Simulation summary

When PtY3 in Pnma is calculated with r2SCAN, the crystal density is 6.83 g/cc, the energy above the lowest-energy combination of other phases is -7 meV per atom, the cohesive energy (E_coh) is 5.27 eV per atom and the density of states at the Fermi energy is 0.98 per eV per atom. We ran r2SCAN on MgGaAlS4 in I-4 (at 600 K) and found that its a-axis phonon thermal conductivity κ_ph is 4.7 W m⁻¹ K⁻¹, its lattice thermal conductivity κ_l in the b direction is 4.7 W m⁻¹ K⁻¹ and its phonon thermal conductivity parallel to c is 6.6 W m⁻¹ K⁻¹. When In2ZnTe2S2 in P1 (at 300 K) is calculated with r²SCAN+rVV10, the median MFP of heat-carrying phonons is 110 nm, the median v_g (heat carriers) is 1.9 km s⁻¹ and the median τ of heat-carrying phonons is 50 ps. When Al replacing Si in pabstite (SnBaSi3O9) is calculated with HSE06 (remark: further charges may be stable), the (0/-) charge transition level above the VBM is 1.11 eV and the (0/-) charge transition level below the CBM is 4.69 eV. We ran r2SCAN on HgPb3S4 in P-43m and found that its volume is 33.3 Å^3/atom. Measurements on CaMoO4 (I41/a) find a shear modulus of 40 GPa (tetragonal, single crystal, 298 K, Hill average of single-crystal constants, adiabatic, ultrasonic pulse), a Young's modulus of 103 GPa, a Poisson's ratio of 0.286 (tetragonal, single crystal, 298 K, Hill average of single-crystal constants, adiabatic, ultrasonic pulse), a C11 of 144 GPa (powellite, single crystal, 298 K), a C12 of 66.4 GPa (tetragonal, single crystal, 298 K) and a C13 of 46.6 GPa (tetragonal, single crystal, 298 K). When scheelite-type calcium molybdenum oxide in I41/a is calculated with BLYP, the rigidity modulus μ of the isotropic aggregate is 31.9 GPa, the aggregate Young's modulus is 83.0 GPa, the polycrystalline Poisson's ratio ν is 0.299, the elastic stiffness coefficient c11 is 122 GPa, the elastic stiffness coefficient c12 is 45.3 GPa and the elastic stiffness coefficient c13 is 45.7 GPa. When InZnAg4 in P4/mmm is calculated with r2SCAN, the bare intraband plasma frequency ħω_p is 8.65 eV, the minimum unscreened ħω_p over polarizations is 8.32 eV, the plasmonic quality factor −ε_1/ε_2 at 633 nm is 1.6, the solar absorptance at zero transmittance is 18 %, the visible light transmittance of a 10 nm film is 34 % and the hyperbolic spectral bandwidth Δ(ħω) is 0.00 eV. We ran HSE06 on an Y-site vacancy in yttrium sesquitelluride (Y2Te3) in R-3m and found that its (+/2-) charge transition level above the VBM is 0.79 eV, its (+/2-) charge transition level below the CBM is 0.72 eV, its (2-/3-) charge transition level above the VBM is 0.92 eV and its (2-/3-) charge transition level below the CBM is 0.59 eV. When In3Pt12Ge in P4/mmm is calculated with r2SCAN, the electric field gradient (EFG) V_zz at germanium nuclei is -1.02 ×10²¹ V/m², the Ge-site field-gradient asymmetry parameter is 0.00, the Ge quadrupolar coupling magnitude is 4.86 MHz and the highest Ge NQR frequency is 0.810 MHz. When Cu2InTe2S in Cc is calculated with r²SCAN+rVV10, the volume is 24.7 Å^3/atom. We ran r²SCAN+U on MgMnO2 in P21/m and found that its ΔE_hull is 19 meV per atom and its crystal density is 4.55 g/cc. When Ni2SrK3F9 in P-3m1 is calculated with r²SCAN+U, the formation energy per atom is -2.98 eV per atom. We ran HSE06 on chromium aluminium carbide (Cr2AlC) in C2/m (remark: doubtful) and found that its volume is 12.7 Å^3/atom. When PtZnF6 in P-31c is calculated with r2SCAN, the d_NN(Pt–F) is 1.95 Å and the d_NN(Zn–F) is 2.02 Å. When AlBaGeH in P3m1 is calculated with r2SCAN, the electron Fröhlich coupling constant is 0.362, the E_b (electron polaron) is 13 meV, the polaron effective mass m*_p (electron) is 0.34 mₑ, the Fröhlich electron-phonon coupling parameter for holes is 0.513, the binding energy E_pol of a hole polaron is 19 meV and the hole-polaron mass m_pol is 0.80 mₑ. Measurements on CuCaP2O7 (P21/c) find a volume of 11.77 Å³/atom (diffraction). We ran PBE0 on CuCaP2O7 in P21/c and found that its volume is 12.0 Å^3/atom. We ran DD-RSH-CAM on CrNa3H6 in R-3 and found that its calculated largest energy gap near the Fermi level is 6.588 eV, its calculated energy gap between occupied and unoccupied states is 6.588 eV and its largest on-site spin moment is 3.147 μB. We ran r²SCAN+rVV10 on KH2PO2 in C2/c and found that its formation energy per atom is -1.47 eV per atom. We ran r2SCAN on Bi6TeO12 in R-3 and found that its Te 5p orbital occupancy per atom is 1.3, its DOS-weighted average of E − E_VBM over occupied Te 5p states is -5.34 eV, its O 2p orbital occupancy per atom is 5.0 and its DOS-weighted average of E − E_VBM over occupied O 2p states is -2.40 eV. When Al2Au4Y3 in Amm2 is calculated with r2SCAN (remark: metallic, and in good metals electrons carry most of the heat), the bulk modulus divided by modulus of rigidity is 3.84, the longitudinal sound velocity is 3.77 km s⁻¹, the transverse wave speed c_T is 1.66 km s⁻¹, the average sound speed v_avg is 1.87 km s⁻¹, the Debye temperature is 202 K and the minimum lattice thermal conductivity is 0.52 W m⁻¹ K⁻¹. We ran r2SCAN on quadruple perovskite Ru4Cu3NaO12 and found that its saturation magnetisation μ_0M_s is 0.35 T and its spin polarization at E_F is -100 %. We ran r²SCAN + SOC on hole-type charge carriers in ZrZnBi2O6 in R3 and found that its thermopower S with 1e+18 carriers/cm³ at 300 K is 769 μV/K, its thermopower S with 1e+19 carriers/cm³ at 300 K is 570 μV/K, its thermopower S with 1e+20 carriers/cm³ at 300 K is 373 μV/K and its thermopower S with 1e+21 carriers/cm³ at 300 K is 180 μV/K. We ran r2SCAN on CuPdNb in P-6m2 and found that its formation energy per atom is -0.18 eV per atom. When Ba3SrHf2SeS7 in P1 is calculated with PBEsol (remark: doubtful), the harmonic mean of the directional hole effective masses is 2.074 mₑ. We ran r2SCAN on dimolybdenum nitride (Mo2N) in Pnnm and found that its electrical resistivity at 300 K is 37.3 uOhm cm. We ran HSE06 on the Cl-As pair (Cl_i–As_Si) in diamond cubic elemental silicon in Fd-3m and found that its metastable (2+/+) charge transition level above the VBM is 0.61 eV, its metastable (2+/+) charge transition level below the CBM is 0.54 eV, its metastable (+/0) charge transition level above the VBM is 0.32 eV and its metastable (+/0) charge transition level below the CBM is 0.82 eV. We ran r2SCAN on CuAl in P4/nmm and found that its reflectivity (450 nm) is 71 %, its reflectivity (550 nm) is 69 %, its reflectivity (633 nm) is 69 % and its reflectivity (650 nm) is 70 %. When CuCaSr in Cmcm is calculated with r2SCAN, the reflectivity (450 nm) is 51 %, the reflectivity (550 nm) is 67 %, the reflectivity (633 nm) is 70 % and the reflectivity (650 nm) is 70 %. When the InZn2AgS4(110) surface in I-42m is calculated with r²SCAN+rVV10, the surface formation energy is 0.62 J/m2. When Cu2SiS3 in Cmc21 (-3% biaxial strain in the (001) plane) is calculated with HSE06, the volume is 17.1 Å^3/atom. When LaAu2Si2 in I4/mmm is calculated with r2SCAN, the high-frequency edge of the phonon DOS is 406 1/cm, the phonon band centre is 156 1/cm, the Debye characteristic temperature from the first moment of the phonon spectrum is 299 K, the largest gap in the vibrational density of states (VDOS) is 75 1/cm, the E_ZPE is 29.0 meV per atom and the specific heat at constant volume at 298 K is 0.199 J/(g K). We ran r2SCAN on YScTi2Ge2 in P4mm and found that its d_NN(Ti–Ge) is 2.73 Å, its d_NN(Sc–Ge) is 2.89 Å and its d_NN(Y–Ge) is 2.93 Å.